- Hf2Ni2Cu2InAl (P-4m2): r²SCAN energy above the convex hull 17 meV atom⁻¹, cohesion energy 4.90 eV atom⁻¹, D(E<sub>F</sub>) 0.39 per eV per atom, Sommerfeld parameter γ from the bare DOS at E<sub>F</sub> 7.44 mJ/(mol K²), volumetric mass density 10.4 g/cm3, E<sub>form</sub> (SOC) -0.427 eV atom⁻¹
- PuHfF<sub>6</sub> (Fm-3m): r²SCAN energy above the convex hull 171 meV atom⁻¹, cohesion energy 5.70 eV atom⁻¹, D(E<sub>F</sub>) 0.39 per eV per atom, Sommerfeld parameter γ from the bare DOS at E<sub>F</sub> 7.44 mJ/(mol K²), volumetric mass density 5.03 g/cm3, E<sub>form</sub> (SOC) -3.789 eV atom⁻¹
- V<sub>3</sub>CuN (Pm-3m): PBEsol+DMFT electronic specific heat coefficient 20.400 mJ/(mol K²)
- La2N2Se (C2/c): r²SCAN vibrational entropy S<sub>vib</sub> at T = 50 K 15.0 J/(mol K), vibrational entropy S<sub>vib</sub> at T = 100 K 49.5 J/(mol K), vibrational entropy S<sub>vib</sub> at T = 200 K 106.0 J/(mol K), vibrational entropy S<sub>vib</sub> at T = 298 K 146.0 J/(mol K), vibrational entropy S<sub>vib</sub> at T = 600 K 225.5 J/(mol K), vibrational entropy S<sub>vib</sub> at T = 1000 K 287.0 J/(mol K)
- C<sub>3</sub>H<sub>5</sub>N<sub>9</sub> (P-1): r2SCAN+rVV10 vibrational entropy S<sub>vib</sub> at T = 50 K 22 J/(mol K), vibrational entropy S<sub>vib</sub> at T = 100 K 60 J/(mol K), vibrational entropy S<sub>vib</sub> at T = 200 K 122 J/(mol K), vibrational entropy S<sub>vib</sub> at T = 298 K 178 J/(mol K), vibrational entropy S<sub>vib</sub> at T = 600 K 328 J/(mol K), vibrational entropy S<sub>vib</sub> at T = 1000 K 484 J/(mol K)
- Mn<sub>3</sub>Ga (P6<sub>3</sub>/mmc), P = 6 GPa: PBEsol+DMFT (remark: not the ground state) electronic specific heat coefficient 70.00 mJ/(mol K²); vs expt.: Mn3Ga (tetragonal DO22, I4/mmm) at ambient pressure: Sommerfeld coefficient 19 mJ/(mol K²) (polycrystal, fit below 5 K, low-temperature specific heat)
- Ni2SnSb (P-6m2), +2.25% biaxial strain in the (11-20) plane: PBEsol+DMFT electronic specific heat coefficient 6.412 mJ/(mol K²)
- BaAuNiGa (R3m): PBEsol+DMFT electronic specific heat coefficient 8.504 mJ/(mol K²)
- Ba4Y2Cu6O13 (Pmmm): r²SCAN molar electronic heat capacity C<sub>e</sub> 2 J/(mol K)
- AgGaTeSe (Cc): r2SCAN+rVV10 heat capacity C<sub>v</sub> at 50 K 44.4 J/(mol K), heat capacity C<sub>v</sub> at 100 K 73.6 J/(mol K), heat capacity C<sub>v</sub> at 200 K 91.6 J/(mol K), heat capacity C<sub>v</sub> at 298 K 96.0 J/(mol K), heat capacity C<sub>v</sub> at 600 K 98.8 J/(mol K), heat capacity C<sub>v</sub> at 1000 K 99.6 J/(mol K)
- HfMn2As2 (I4/mmm), +0.5% biaxial strain in the (110) plane: PBEsol+DMFT electronic specific heat coefficient 14.185 mJ/(mol K²)
- Cr<sub>5</sub>Co (Cmmm): PBEsol+DMFT (remark: not the ground state) electronic specific heat coefficient 46.260 mJ/(mol K²)
- Fe2HfSi2 (Pbcm), (010) surface, 6.9 Å film: PBEsol+DMFT electronic specific heat coefficient 34.430 mJ/(mol K²)
- Sc2MoO6 (P321), element: O: r2SCAN, harmonic, at constant volume C<sub>v</sub> (r2SCAN, harmonic, T = 298 K) 168.3 J/(mol K)
- Y<sub>2</sub>Ru<sub>3</sub>Sn<sub>5</sub> (Ibam): r²SCAN energy above the convex hull 39 meV atom⁻¹, cohesion energy 4.79 eV atom⁻¹, D(E<sub>F</sub>) 0.22 per eV per atom, Sommerfeld parameter γ from the bare DOS at E<sub>F</sub> 5.3 mJ/(mol K²), volumetric mass density 8.36 g/cm3, E<sub>form</sub> (SOC) -0.443 eV atom⁻¹
- CuMn2Y (#160): PBEsol+DMFT electronic specific heat coefficient 2.668 mJ/(mol K²)
- 1T-titanium diselenide (TiSe2), uniaxially strained by +3.6% along [11-20], zero transverse strain: PBEsol+DMFT electronic specific heat coefficient 1.362 mJ/(mol K²)
- HfMo2 (Fd-3m): r²SCAN energy above the convex hull 0.0 meV atom⁻¹, cohesion energy 6.04 eV atom⁻¹, D(E<sub>F</sub>) 0.47 per eV per atom, Sommerfeld parameter γ from the bare DOS at E<sub>F</sub> 3.36 mJ/(mol K²), volumetric mass density 11.43 g/cm3, E<sub>form</sub> (SOC) -0.168 eV atom⁻¹; vs expt.: formation enthalpy -19.2 kJ/mol (powder, high-temperature direct synthesis calorimetry); HfMo2 (phase not stated): density 11.5 g/cm³ (approximate)
- WNi2Al (P4/mmm): PBEsol+DMFT electronic specific heat coefficient 9.440 mJ/(mol K²)
- cesium perchlorate (CsClO<sub>4</sub>) (P6<sub>3</sub>): a learned potential, harmonic, at constant volume, on a structure that the potential relaxed and DFT didn't harmonic phonon heat capacity at 298 K calculated with a machine-learned potential 102.0 J/(mol K); vs expt.: CsClO4 (Pnma): heat capacity 108.3 J/(mol K) (298.15 K, evaluated compilation)
- CrRu<sub>6</sub>Ir<sub>2</sub> (C2/m): r²SCAN energy above the convex hull 62 meV atom⁻¹, cohesion energy 6.19 eV atom⁻¹, D(E<sub>F</sub>) 0.87 per eV per atom, Sommerfeld parameter γ from the bare DOS at E<sub>F</sub> 18.45 mJ/(mol K²), volumetric mass density 14.12 g/cm3, E<sub>form</sub> (SOC) -0.024 eV atom⁻¹
- La2Ga3Sn3 (Pmmm): r²SCAN energy above the convex hull 88 meV atom⁻¹, cohesion energy 3.81 eV atom⁻¹, D(E<sub>F</sub>) 0.46 per eV per atom, Sommerfeld parameter γ from the bare DOS at E<sub>F</sub> 8.64 mJ/(mol K²), volumetric mass density 7.03 g/cm3, E<sub>form</sub> (SOC) -0.540 eV atom⁻¹
- Hf<sub>4</sub>ZrCo<sub>5</sub> (P4/mmm), (110) facet, 4.4 Å thick: PBEsol+DMFT electronic specific heat coefficient 21.90 mJ/(mol K²)
- CoPtNi<sub>2</sub> (P4mm): PBEsol+DMFT electronic specific heat coefficient 76.96 mJ/(mol K²)